Computed values

We ran LDA on FeB-type TiSi (+1% (001) biaxial strain) and found that its atomic volume is 14.4 Å3/atom. When SnO (Pca2_1, No. 29) is calculated with r²SCAN+rVV10 and r²SCAN, the effective e_33 along the optimum direction is 0.89 C/m2, the largest longitudinal piezoelectric modulus d is 22.0 pC/N, the highest piezoelectric d constant for shear deformation is 29.2 pC/N, the unsigned hydrostatic piezo coefficient d_h is 9.8 pC/N, the maximum longitudinal g coefficient is 162 mV m/N and the maximum piezoelectric coupling k² for the thickness mode is 12.2 %. We ran HSE06 on a nearest-neighbor S_C–Ga_Si pair in 4H-SiC and found that its trap level E_t − E_v (0/1+) is 2.97 eV and its trap depth E_c − E_t (0/1+) is 0.17 eV. When Si_Al in InAlTe3 (Cc, No. 9) (in the growth regime where the defect forms most readily) is calculated with r²SCAN+rVV10 with HSE06 band edges, the E_form at the VBM (q = +1) is 0.17 eV, the E_form at the VBM (q = 0) is 1.33 eV and the E_form at the VBM (q = -1) is 2.58 eV. We ran r²SCAN+rVV10 on Ba2PrInSe5 (Cmc2_1, No. 36) and found that its G is 21.5 GPa, its modulus of elasticity in tension is 54.5 GPa, its Poisson's coefficient ν is 0.27, its ρ is 5.58 g/cm^3, its hydrostatic bulk modulus is 38.1 GPa and its universal anisotropy index A^U is 0.68. We ran r2SCAN on Ba2NF (I4_1/amd, No. 141) and found that its electron effective mass in the ab plane is 0.36 m_0 and its electron effective mass along the c axis is 1.2 m_0. We ran r²SCAN+SOC on electrons in Ni3Ga7 (Im-3m) (remark: The undoped crystal's own electrons and holes change the coefficient by 10 μV/K or more up to 10²¹ per cm³ at 300 K, up to 10²¹ at 600 K and up to 10²¹ at 900 K, and the second set's often at heavier doping and lower temperature too. Those values hang on the overlap, and on giving electrons and holes the same relaxation time. HSE06 gives these bands no gap) and found that its Seebeck coefficient S at T = 300 K and doping concentration 1e+18 cm⁻³ is -4 μV/K, its Seebeck coefficient S at T = 300 K and doping concentration 1e+19 cm⁻³ is -4 μV/K, its Seebeck coefficient S at T = 300 K and doping concentration 1e+20 cm⁻³ is -4 μV/K and its Seebeck coefficient S at T = 300 K and doping concentration 1e+21 cm⁻³ is -2 μV/K. When the (01-11) surface plane of Zr12BC6N5 (P-3m1, No. 164) is calculated with the study of adsorption in HSE06 (starting from r²SCAN's structures), the HSE06-calculated hydrogen adsorption energy ΔE_H is -0.67 eV, the HSE06-calculated nitrogen adsorption energy ΔE_N is -0.85 eV and the hydrogen adsorption energy minus nitrogen adsorption energy with the HSE06 hybrid functional is 0.18 eV. When Er3TlS (Pnma, No. 62) is calculated with r2SCAN (remark: 4f moments left out), the net magnetic moment μ is 0.00 μ_B/atom. When V_S in BS2 (P2_1/c, No. 14) (lattice site 4e (0.39, 0.74, 0.78), growth environment where the defect forms most readily) is calculated with r²SCAN+rVV10 with HSE06 band edges, the E_form at the VBM (q = 0) is 0.87 eV and the E_form at the VBM (q = -1) is 4.35 eV. When monoclinic Bi5O7I is calculated with r²SCAN shifted to the HSE06 gap+SOC, the E_onset (direct absorption, α = 1/μm) is 3.37 eV, the computed absorption threshold measured from the band-gap energy is 0.06 eV, the E_onset (direct absorption, α = 10/μm) is 3.64 eV, the α_dir(589 nm) is 0.00 per μm and the ideal solar cell efficiency for a 0.5 μm thick absorber with direct absorption only is 1.8 %. When zinc blende BePo (F-43m, No. 216) is calculated with r2SCAN, the Raman shift Δν̃ of the most intense peak is 426 cm^-1, the area percentage of the strongest Raman peak is 100, the Raman scattering efficiency S of the strongest mode is 3100 ×10⁻⁹ per cm per sr, the Raman efficiency (total) is 3100 ×10⁻⁹ per cm per sr and the average electronic contribution to the dielectric constant is 8.37. We ran PBEsol on Nb3TiC4 (Cmmm, No. 65) and found that its lowest Γ-point phonon frequency excluding acoustic modes (imaginary reported as negative) is 151.7 cm^-1, its e-ph coupling constant is 0.647 and its electron mean free path at 300 K is 4.933 nm. We ran r²SCAN+U on Co2F5 (P-1) and found that its net magnetic moment μ is 0.14 μ_B/atom. When Ge3As4 (P63/m) is calculated with WC, the DOS near E_F (about ±0.4 eV) is 0.244 states/eV per atom. When Pm-3m Mg3NF3(100) on Fm-3m NaBr(100), fit 2 is calculated with r²SCAN+rVV10 with HSE06 band edges, the valence band offset E_v(Mg3NF3) − E_v(NaBr) is 1.15 eV and the conduction band offset E_c(Mg3NF3) − E_c(NaBr) is 1.30 eV. We ran r2SCAN on TaWMo2 (Fm-3m) and found that its shortest Ta–Mo bond length is 2.76 angstrom and its shortest W–Mo bond length is 2.76 angstrom. When NbON (P1, No. 1) is calculated with HSE06, the computed E_g is 2.61 eV. In experiments on NbON (P21/c), the band gap is 2.1 eV (film). When C20H16CoN6O10 (P-1, No. 2) is calculated with r²SCAN+rVV10, the enthalpy of formation is -0.45 eV atom⁻¹. When ordered Al0.5Ga0.5N (P4/nmm, No. 129) (2/2 SL) is calculated with PET-OMAD-S+D3(BJ) (machine-learned potential), the atomic volume is 8.7 Å3/atom. When Al9CrO12(BO3)2 (P1) is calculated with r²SCAN+U, the VBM offset between the two spin channels is 1.24 eV and the opposite-spin conduction band edge above the CBM is 0.41 eV. When ZnSiN2 (I-42d, No. 122) (temperature: 300, grain: 20) is calculated with Boltzmann equation in PET-MAD, on a structure that the potential relaxed and DFT didn't, the mean LTC at 300 K (phonon Boltzmann equation, machine-learned force field) is 52.12 W/m-K, the largest principal value of the lattice thermal conductivity tensor at 300 K (machine learning interatomic potential, phonon BTE) is 52.67 W/m-K, the min. principal κ_L (300 K, BTE, MLIP) is 51.84 W/m-K, the lattice thermal conductivity anisotropy ratio κ_max/κ_min at 300 K (BTE, machine-learned potential) is 1.02, the direction-averaged LTC in the isotopically pure limit at 300 K (MLP-based phonon BTE) is 54.86 W/m-K and the MLIP-predicted mean relative line width of the phonon modes at 300 K from the Peierls-Boltzmann equation is 0.68 %. When a (101) slab of Mg3AuAg2 (~9 Å thick ({310} of the parent cubic lattice), outermost Ag replaced by Cu) is calculated with PBEsol, the DOS near E_F (about ±0.2 eV) is 0.364 states/eV per atom. We ran r²SCAN+rVV10 on CsK2TcBr8 (P2/m) and found that its mean Bader charge on cesium atoms is 0.87 e, its mean Bader charge on potassium atoms is 0.85 e, its mean Bader charge on technetium atoms is 1.43 e and its mean Bader charge on bromine atoms is -0.50 e. When Cs2ThBr6 (Fm-3m, No. 225) is calculated with r²SCAN+rVV10, the electric field gradient V_zz at Cs is 0.00 ×10²¹ V/m², the electric field gradient V_zz at Th is 0.00 ×10²¹ V/m², the electric field gradient V_zz at Br is 2.13 ×10²¹ V/m², the electric field gradient asymmetry η at the bromine nucleus is 0.00, the magnitude of the Br quadrupole coupling constant is 15.9 MHz and the Br NQR frequency ν_NQR (highest line) is 7.96 MHz. When Mg5PtAu2 (Pbam, No. 55) is calculated with r2SCAN, the intraband plasma frequency is 6.17 eV, the rms band velocity at the Fermi level is 9.06 ×10⁵ m/s, the bulk resistivity × electron mean free path is 12.4 ×10⁻¹⁶ Ω m², the plasma frequency along the direction where it is lowest is 5.90 eV, the highest plasma frequency ω_p in any direction is 6.32 eV and the resistivity × MFP along the best axis is 11.8 ×10⁻¹⁶ Ω m². When Sr3Hf2S7 (I4/mmm, No. 139) is calculated with PBEsol, the computed E_g is 0.36 eV. We ran r2SCAN on YMgTl (P-62m, No. 189) and found that its atomic volume is 25.3 Å3/atom. In the lab, it shows a volume of 24.92 Å³/atom (diffraction). When Hf3Mo3As2P (P-62m, No. 189) is calculated with r2SCAN, the DOS at E_F with SOC is 0.34 per eV per atom. When a nearest-neighbor B_Si–B_Si pair in low quartz (SiO2) is calculated with HSE06 (remark: the host may rearrange around B_Si–B_Si(0)), the association energy for B_Si^{0} + B_Si^{0} ⇌ (B_Si-B_Si)^{0} (positive means attraction) is 2.01 eV. We ran r²SCAN+rVV10 on Cs2ZrSnTe4 (P2/c, No. 13) and found that its atomic volume is 37.8 Å3/atom. When NiTcCl6 (P-31m) is calculated with r²SCAN+U+rVV10, the net magnetic moment μ is 0.00 μ_B/atom.